DFT results

When hollandite-type MnO$_2$ is calculated with r2SCAN+U, the maximum local moment m$_{max}$ is 2.59 μ_B, the magnetization is 0.00 T and the energy by which FM order is favored over the best competing order is -21 meV per magnetic atom. In experiments on MnO2 (P42/mnm), the ordered moment is 2.34 μB (for Mn).